First-principles data

Crystal & Symmetry & Case & Functional & Remark & Result & experiment \\
\hline
trigonal Mn$_{2}$AgCs$_{3}$Br$_{9}$ & #164 & - & r2SCAN+U+rVV10 & - & volume 30.9 Å³/atom & - \\
thortveitite (scandium disilicate) & - & - & hybrid DFT (HSE06) & - & energy of formation -3.34 eV/atom & - \\
3R-silver indium oxide & - & -1.6% equibiaxial strain in (11$\bar{2}$0) & DFT-PBEsol & - & lattice constant c 18.52 Å; density 7.339 g/cm³; mean distance to the nearest neighbour 2.064 Å; shortest distance from Ag to its first shell of neighbours 2.035 Å; longest distance from Ag to its first shell of neighbours 2.035 Å; strain normal to the (11-20) plane 1.639 % & unstrained AgInO2 (3-layer polytype, R-3m): a = 3.277, c = 18.887 Å (powder XRD) \\
cubic GeSi$_{64}$ & #215 & - & DFT (r2SCAN) & - & vibrational free energy (50 K) 60 meV/atom; vibrational free energy (100 K) 59 meV/atom; vibrational free energy (200 K) 50 meV/atom; vibrational free energy (298 K) 33 meV/atom; vibrational free energy (600 K) -55 meV/atom; vibrational free energy (1000 K) -229 meV/atom & - \\
LaLuK2F8 & P4/mmm & 1 + 1 superlattice & SevenNet-l3i5 (machine-learned potential) & - & energy of formation -3.75 eV/atom & - \\
tetragonal ordered CuIn$_{0.5}$Ga$_{0.5}$S$_{2}$ & #121 & - & DFT (r2SCAN) & - & largest shear thickness coupling k2 1.3 %; largest clamped film e31f 0.24 C/m²; largest harvesting figure 0.6 GPa & - \\
tetragonal Al$_{2}$Ni$_{3}$PdTi$_{2}$ & #115 & - & MACE-MPA-0 (machine-learned potential) & - & bulk modulus 151 GPa & - \\
tetragonal Pd$_{2}$CuMg & #123 & in the MgPtPd$_{2}$ lattice & hybrid DFT (HSE06) & - & lowest optical phonon at the zone centre (negative if imaginary) 110.8 cm⁻¹ & - \\
MnP3O9 & P212121 & - & r2SCAN+U & - & net moment 0.00 μB/atom & - \\
monoclinic ordered Sc$_{0.375}$Ga$_{0.125}$Al$_{0.5}$N & #8 & -1% equibiaxial strain in (010) & DFT-PBEsol & - & volume 11.7 Å³/atom & - \\
Ca$_{x}$Sr$_{1-x}$Ni$_{4}$O$_{8}$ (x = 0.4) & #166 & chemically disordered alloy & r2SCAN+U & - & energy of formation -1.26 eV/atom & - \\
triclinic Cs$_{2}$Pu$_{3}$O$_{14}$Te$_{2}$ & #2 & - & DFT (r2SCAN) & - & effective density of valence states at 300 K 4e+20 per cm³; distance to the next valence band of its spin 0.30 eV; distance to the valence top of the other spin 0.35 eV & - \\
orthorhombic GaBa$_{3}$Sb$_{3}$ (0 1 0) surface & #62 & 2 Ba termination above 2 Sb, from the bulk band edges & r2SCAN+rVV10 & - & surface electron affinity 2.85 eV & - \\
rhombohedral UY$_{3}$Li$_{4}$Te$_{8}$ & #166 & - & r2SCAN+rVV10 & - & energy above hull 9 meV/atom; cohesive energy 4.27 eV/atom; density 5.60 g/cm³; formation energy with spin-orbit coupling -1.408 eV/atom & - \\
LiTa3O8 & C2/c & N on O's site, site 8f at 0.12 0.2 0.6, in the growth that favours it most & r2SCAN with HSE06 band edges & - & formation energy with Fermi level at valence band top (charge +3) -2.64 eV; formation energy with Fermi level at valence band top (charge +2) -1.09 eV; formation energy with Fermi level at valence band top (charge 0) 2.65 eV; formation energy with Fermi level at valence band top (charge -1) 4.52 eV & - \\
monoclinic WBa$_{2}$O$_{3}$F$_{4}$ & #9 & - & DFT (r2SCAN) & signs depend on the cell's orientation & ions' part of the Pockels coefficient (r33) 6.32 pm/V; ions' part of the Pockels coefficient (r23) 3.94 pm/V; ions' part of the Pockels coefficient (r31) -3.28 pm/V; ions' part of the Pockels coefficient (r21) -3.01 pm/V; ions' part of the Pockels coefficient (r53) -1.77 pm/V; ions' part of the Pockels coefficient (r42) 1.43 pm/V & - \\
monoclinic MnSc$_{2}$Ge$_{2}$ & #12 & - & DFT (r2SCAN) & - & resistivity times mean free path along worst axis 95.8 ×10⁻¹⁶ Ω m² & - \\
orthorhombic calcium manganite (010)/monoclinic tantalum oxynitride (100) & - & - & r2SCAN+rVV10 with HSE06 band edges & - & valence offset (film less substrate) -0.678 eV; conduction offset (film less substrate) -1.85 eV & - \\
rhombohedral La$_{2}$SeF$_{2}$Cl$_{2}$ & #166 & -1.2% uniaxial strain parallel to [1$\bar{1}$00] & r2SCAN+D3(BJ) & - & lattice constant c 31.27 Å; density 4.905 g/cm³; mean distance to the nearest neighbour 2.664 Å; shortest distance from La to its first shell of neighbours 2.397 Å; longest distance from La to its first shell of neighbours 2.421 Å; mean transverse strain 0.445 % & - \\
Ba(PF6)2 & P1 & - & r2SCAN and r2SCAN+rVV10 & signs depend on the cell's orientation & Pockels coefficient (r21) -0.10 pm/V; Pockels coefficient (r32) 0.10 pm/V; Pockels coefficient (r23) 0.07 pm/V; Pockels coefficient (r31) -0.06 pm/V; Pockels coefficient (r11) 0.06 pm/V; Pockels coefficient (r62) -0.04 pm/V & - \\
monoclinic Pb$_{6}$S$_{3}$Se$_{2}$Te & #12 & - & PET-MAD-S 1.6 (machine-learned potential) & - & energy of formation -0.65 eV/atom & - \\
hexagonal NaRb$_{2}$P & #194 & - & r2SCAN+rVV10 & - & electron mass (in the ab plane) 0.17 m_e; electron mass (along c) 0.21 m_e & - \\
monoclinic In$_{2}$AuLa$_{2}$ & #12 & - & DFT (r2SCAN) & - & unscreened plasma energy of free electrons 2.38 eV; least unscreened plasma energy over polarisations 1.69 eV; lowest plasmon 11.63 eV; plasmonic quality −ε1/ε2 at 633 nm 0.01; sunlight absorbed by an opaque piece 47 %; daylight through a 10 nm film 27 % & - \\
kyanite (Al2SiO5) & P-1 & interstitial Si & r2SCAN with HSE06 band edges & - & transition level above valence band (+4/+2) 3.87 eV; transition level below conduction band (+4/+2) 3.83 eV; transition level above valence band (+2/0) 5.10 eV; transition level below conduction band (+2/0) 2.60 eV; transition level above valence band (0/-2) 6.24 eV; transition level below conduction band (0/-2) 1.46 eV & - \\
cubic silver antimonate & #227 & - & DFT-PBEsol & - & computed band gap 0.20 eV & optical gap 2.3 eV (at room temperature, by spectroscopic ellipsometry, on a polished pressed pellet) \\
tetragonal Ta$_{2}$Mn$_{3}$O$_{8}$ & #88 & - & RPBE & - & energy of formation -2.08 eV/atom & - \\
orthorhombic Pt$_{3}$Co$_{2}$V & #65 & - & DFT (r2SCAN) & - & resistivity times mean free path along worst axis 12.5 ×10⁻¹⁶ Ω m²; spin polarisation of current 23 % & - \\
triclinic MoV$_{2}$RbO$_{8}$ & #2 & - & hybrid DFT (HSE06) & - & computed least direct gap 1.43 eV & - \\
rhombohedral MnLa$_{2}$CdO$_{6}$ & #146 & R3 site ordering, fraction of unlike pairs = 43% & r2SCAN+rVV10 & - & largest spin moment on one atom 2.649 μB & - \\
Nb6FeSb2 & P-62m & on the lattice of Zr6FeSb2 & DFT-PBEsol & - & density of states within about 0.2 eV of the Fermi level 0.908 states/eV per atom & - \\
YMg30MnO32 & P4/mmm & - & r2SCAN+U & - & nearest neighbours (Mg–O) 2.04 Å; nearest neighbours (Mn–O) 2.20 Å; nearest neighbours (Y–O) 2.20 Å & - \\
TiNb2Ge2 & P4/mbm & - & DFT (r2SCAN) & - & bulk modulus 176 GPa & - \\